DFT results

## lithium cadmium scandium bromide (LiCdScBr$_{6}$) (#163)
r2SCAN+rVV10 results
theoretical smallest valence-to-conduction band separation at the same k-point: 3.23 eV

## copper vanadium fluoride (CuVF$_{6}$) (#2)
HSE06 results
theoretical smallest valence-to-conduction band separation at the same k-point: 3.41 eV

## open-framework silicon (Si24) (#63)
GW (G₀W₀@r2SCAN) results
theoretical smallest valence-to-conduction band separation at the same k-point: 1.20 eV
QP renormalization factor Z$_{VBM}$: 0.76
quasiparticle renormalization factor Z at the CBM: 0.78
experiment: smallest direct gap 1.51 eV (single crystal, optical absorption)

## CH$_{5}$SeSBr$_{3}$ (#1)
HSE06 results
theoretical smallest valence-to-conduction band separation at the same k-point: 0.99 eV
bandgap calculated with spin–orbit coupling (SOC): 0.93 eV

## titanium niobium oxide (TiNb$_{3}$O$_{6}$) (#148)
HSE06 results
theoretical smallest valence-to-conduction band separation at the same k-point: 1.54 eV
bandgap calculated with spin–orbit coupling (SOC): 1.37 eV

## yttrium manganite (YMnO$_{3}$) (#185)
PBEsol results
theoretical smallest valence-to-conduction band separation at the same k-point: 0.57 eV
experiment: optical gap 1.28 eV (hexagonal, single crystal, 298 K, absorption edge)

## Ag2In2GeO6 (C2/m)
HSE06 results
theoretical smallest valence-to-conduction band separation at the same k-point: 2.06 eV
bandgap calculated with spin–orbit coupling (SOC): 1.93 eV

## lutetium indium oxide (LuInO$_{3}$) (#185)
HSE06 results
theoretical smallest valence-to-conduction band separation at the same k-point: 3.55 eV
bandgap calculated with spin–orbit coupling (SOC): 3.33 eV